## RbBeCmF6 in P21/m
DFT-r2SCAN results
mean atomic volume: 14.6 Å3/atom

## Ta2Hf2MgC2 in I4/mmm
DFT-r2SCAN results
mean atomic volume: 15.6 Å3/atom

## CrGaGeS5 in P2/c
r2SCAN+rVV10 results
mean atomic volume: 20.7 Å3/atom

## quadruple perovskite CaCu3Mn4O12 in Im-3
DFT-r2SCAN results
mean atomic volume: 9.3 Å3/atom
experiment: volume 9.49 Å³/atom (diffraction)